DFT results

La4SbP3 in Pm-3m | PBE | lowest optical phonon at the zone centre (negative if imaginary): 41.47 cm⁻¹
HgU2O7 in R3m | r²SCAN+D4 | formation energy: -2.7 eV per atom
AsBaBiPt in Cmcm, No. 63 | isotropic Eliashberg theory in PBEsol | superconducting temperature by isotropic Eliashberg theory: 1.0 K
δ-yttrium(II) hydride (111) in Fm-3m, No. 225 | PBE | work function: 2.9 eV
Cd4Se3Te in Cm, No. 8, sheared by +1.12% between the [010] and [100] axes | HSE06@PBE | calculated smallest direct gap: 1.045 eV
CaPd5 in P6/mmm, No. 191 | PET-OMAD-S (machine-learned potential) | volume: 17 Å³ per atom; vs expt.: volume = 16.15 Å³/atom (diffraction)
AuBiPo2 in R-3m, No. 166 | r²SCAN+rVV10 | formation energy: 0.0 eV per atom
CuIn2 in I4/mcm, No. 140, at the lattice parameters of AgIn2 | MACE-MPA-0 (machine-learned potential) | lowest optical phonon at the zone centre (negative if imaginary): 34.18 cm⁻¹
TaI3Br in Pm | r²SCAN+rVV10 | magnetic moment: 0.0 μB per atom
C3CaPt6 in P-6m2, No. 187 | r²SCAN | density: 13.34 g/cm³ | cohesive energy: 5.66 eV/atom | states at Fermi level: 0.40 per eV per atom
Co2RhTa in P4/mmm, No. 123 | PET-OMat-S (machine-learned potential) | lowest optical phonon at the zone centre (negative if imaginary): 135.4 cm⁻¹
rock-salt TiC in Fm-3m, (001) surface, 10.7 Å film | PBEsol | mean distance to the nearest neighbour: 2.110 Å | distance between the film's outermost nuclei: 8.658 Å | shortest distance between two atoms: 2.066 Å
hafnium triselenide in P21/m, No. 11 | r²SCAN+rVV10 | magnetic moment: 0.0 μB per atom
rubidium stannate in Cmcm, No. 63 | r²SCAN | calculated band gap: 3.0 eV
AlOs2Re2V3 in R-3m, No. 166 | r²SCAN | density: 14.17 g/cm³ | energy above competing phases: 15 meV/atom | cohesive energy: 6.61 eV/atom | states at Fermi level: 0.28 per eV per atom
CaMnIrO6 in P21 | r²SCAN+rVV10 | density: 6.40 g/cm³ | energy above competing phases: 139 meV/atom | cohesive energy: 5.07 eV/atom | states at Fermi level: 0.06 per eV per atom
In3W in Fm-3m | PBE | volume: 22 Å³ per atom
Cu2Ir3Pt4 in P-3m1, No. 164 | r²SCAN+rVV10, from the optical spectrum | plasma energy of the free electrons: 7.03 eV
GaInSe2 in P63mc, No. 186, -1.5% (0001) biaxial strain | PET-OMat-S+D3(BJ) (machine-learned potential) | lowest optical phonon at the zone centre (negative if imaginary): 18.29 cm⁻¹
H6K2Ni in Fm-3m, No. 225 | r²SCAN | magnetic moment: 0.0 μB per atom
P2S6Sn in R3, No. 146 | HSE06 | calculated least direct gap: 2.23 eV
IMoSe in F-43m, No. 216 | HSE06 | calculated least direct gap: 1.86 eV
CuHfZr in Ima2, No. 46 | r²SCAN | energy above competing phases: 47 meV/atom | states at Fermi level: 1.23 per eV per atom
InGa2P3 in I-4m2 | PBEsol | bulk modulus: 78 GPa
HgLi4P2 in Immm, No. 71 | r²SCAN+rVV10 (remark: without LO-TO splitting) | highest zone-center phonon: 485 cm⁻¹
OsSSb in P21/c, No. 14, temperature: 300 | Boltzmann equation in PET-MAD, on a structure that the potential relaxed and DFT didn't | share of the lattice thermal conductivity that is tunnelling between modes at 300 K by the Boltzmann equation in a learned potential: 0.0 % | share of the heat-carrying phonons' scattering that is by four-phonon collisions at 300 K by the Boltzmann equation in a learned potential: 3 % | free path beyond which half of the heat is carried at 300 K by the Boltzmann equation in a learned potential: 149.5 nm
BGeLiO4 in I-4, No. 82 | PBEsol | lowest optical phonon at the zone centre (negative if imaginary): 230.9 cm⁻¹ | mean lattice thermal conductivity at 300 K: 19.42 W/(m K) | lattice thermal conductivity across the c axis at 300 K: 19.66 W/(m K) | lattice thermal conductivity along the c axis at 300 K: 18.92 W/(m K) | mean lattice thermal conductivity at 300 K with a single isotope of each element: 20.18 W/(m K)
MoN2Ti in P-6m2, No. 187 | PBE | density of states within about 0.2 eV of the Fermi level: 0.342 states/eV per atom | mean Fermi velocity: 2.038 10⁵ m/s
BaI4Sr in P4/mmm, No. 123 | r²SCAN+rVV10 | magnetic moment: 0.0 μB per atom
AlAs2NSb2 in I-4m2, No. 119, at the lattice parameters of In2AlNAs2 | r²SCAN | calculated band gap: 0.0 eV
LiS2Y in R-3m, No. 166 | r²SCAN+rVV10 | formation energy: -2.1 eV per atom
trilithium antimonide in Fm-3m, No. 225, +1.6% (001) biaxial strain | PBEsol | hole mass (harmonic mean over directions): 0.273 m_e | energy relative to the unstrained cell: 1.289 meV/atom | mean in-plane stress, positive in tension: 0.755 GPa